Calculated properties

r2SCAN gives Zr3C2 (space group Fddd) an atomic volume of 15.7 Å^3/atom.
r2SCAN+rVV10 predicts that orthorhombic lithium europium scandium telluride (LiEuScTe3) (space group Cmcm) has an atomic volume of 27.5 Å^3/atom.
PBEsol gives orthorhombic BaPbZrHfO6 (space group Pmm2) (on the lattice of BaPbZrTiO6) a hole eff. mass (directional harmonic avg.) of 0.539 m_0.
an optimally tuned hybrid (PBE-based, with a spin-orbit correction) predicts that monoclinic potassium lanthanum aluminum fluoride (KLaAlF7) (space group P21) has a computed Eg^dir − Eg (optimally tuned hybrid) of 0.00 eV.
PBE gives tetragonal intermetallic Li9Co2Al3 (space group P4/mmm) a net magnetization of 0.04 μB/atom.
r2SCAN predicts that cubic intermetallic YCu4Sn (space group F-43m) has a crystallographic density Dx of 8.15 g/cm³, an energy relative to competing phases of 139 meV per atom, a cohesive energy of 4.02 eV per atom and a density of states at the Fermi level of 0.58 per eV per atom.
r2SCAN gives β-SrCN2 (space group R-3m) a crystallographic density Dx of 3.08 g/cm³, an energy relative to competing phases of -415 meV per atom and a cohesive energy of 5.73 eV per atom.
r2SCAN gives TaFeP (space group Pnma) a reaction exothermicity with solid sulfur of 1.25 eV per atom.
PBE gives rhombohedral beryllium mercury sulfide (BeHgS2) (space group R3m) (+2.4% uniaxial strain along [0001]) a computed smallest direct gap of 0.732 eV.
r2SCAN predicts that orthorhombic ZnAl2SiP4 (space group Pmc21) has a high-frequency dielectric constant of 8.38.
PBE gives Pt2P (space group I4/mmm) a crystallographic density Dx of 14.51 g/cm³, an energy relative to competing phases of 171 meV per atom, a cohesive energy of 5.12 eV per atom and a density of states at the Fermi level of 0.36 per eV per atom.
PBE gives O3-NaRhO2 (space group R-3m) (+3% biaxial strain in the (11-20) plane, other dimensions held) a computed smallest direct gap of 1.282 eV. In the lab, unstrained NaRhO2 (R-3m) shows a band gap of 1.8 eV (298 K, UV-vis diffuse reflectance).
r2SCAN+rVV10 with independent particles and HSE06's gap, where absorption reaches 1 per μm predicts that monoclinic TaNbTe2I2 (space group Cm) (gap: HSE06, wavelength: 1064, thickness: 500) (remark: by direct transitions alone, 0.05 eV above the indirect gap) has a photon energy at which the absorption coefficient reaches 1 μm⁻¹ of 1.11 eV.
PBE predicts that w-BN (space group P63mc) (-3.6% biaxial strain in the (10-10) plane) has a strain-induced change in total energy of 54.80 meV per atom and a ⟨σ∥⟩ (tension positive) of -42.35 GPa.
rSCAN predicts that CuAu-ordered InGaP2 (space group P-4m2) has a computed smallest direct gap of 1.339 eV. As measured, Ga0.5In0.5P (alloy, F-43m) has a band gap of 1.92 eV (298 K, totally disordered alloy, near 1:1 Ga:In).
HSE06 gives RbSrCl3 (space group R-3) a computed minimum direct energy gap of 6.64 eV.
GFN1-xTB (tight binding) predicts that c-BAs (+2.4% uniaxial strain along [111]) has a strain-induced change in total energy of 7.820 meV per atom and a σ_uniaxial (tensile > 0) of 7.855 GPa.
r2SCAN+U predicts that triclinic sodium cobalt manganese oxide (NaCoMn2O6) (space group P1) has an E_form of -1.77 eV per atom.
HSE06 predicts that Rb2GeCl6 (space group Fm-3m) has a computed minimum direct energy gap of 3.26 eV.
r2SCAN predicts that spinel Yb2MnSe4 (remark: the magnetic order is undecided) has a maximum local magnetic moment of 4.25 μB, a magnetic polarization J of 0.37 T, an abs(P(EF)) of 55 % and a ferromagnetic stabilization energy relative to the lowest competing magnetic order of 0.0 meV per magnetic atom.
r2SCAN+rVV10 gives triclinic cesium beryllium chromium chloride (Cs2BeCrCl6) (space group P-1) an E_form of -1.96 eV per atom.
r2SCAN predicts that monoclinic Na2Be(N3)N (space group P21/c) has an atomic volume of 13.8 Å^3/atom.
PBEsol predicts that rhombohedral titanium zirconium vanadium carbide (TiZrVC2) (space group R3m) has a density of states N(E) averaged over approximately EF ± 0.2 eV of 0.622 states/eV per atom, a shear modulus (VRH average) of 71.17 GPa, a VRH-averaged elastic modulus E of 186.8 GPa, a c11 of 358.6 GPa, a c12 of 61.23 GPa and a c13 of 87.35 GPa.
r2SCAN+D4 predicts that monoclinic silver mercury sulfide (Ag2HgS2) (space group C2/m) has a crystallographic density Dx of 6.92 g/cm³. As measured, Ag2HgS2 (imiterite, P21/c) has a density of 7.85 g/cm³.
r2SCAN+rVV10 predicts that orthorhombic C4N6 (space group Cmce) has a first-step gravimetric O2 capacity of 96.9 %.
PBE predicts that body-centered tetragonal In has a bulk modulus K of 35 GPa. As measured, it has a bulk modulus of 39.1 GPa (piston-cylinder compression).
r2SCAN+rVV10 gives monoclinic KBCl4 (space group P21) an energy gain on self-trapping of an excess electron of 1.74 eV and a depth of the electron polaron state below the conduction band minimum of 4.70 eV.
HSE06 predicts that PbMgO3 (space group R3c) has a computed band gap of 2.18 eV.
PBE gives TiFe5Si2 (space group I41/amd) a net magnetization of 0.50 μB/atom.
PBEsol predicts that hexagonal Ni3GeTe2 (space group P63/mmc) has a net magnetization of 0.00 μB/atom.
PBEsol gives antifluorite Rb2Te (space group Fm-3m) (-2% uniaxial strain along [001]) a bulk modulus K of 13 GPa.
r2SCAN+rVV10 gives Li2AgSb (space group F-43m) a bulk modulus K of 53 GPa.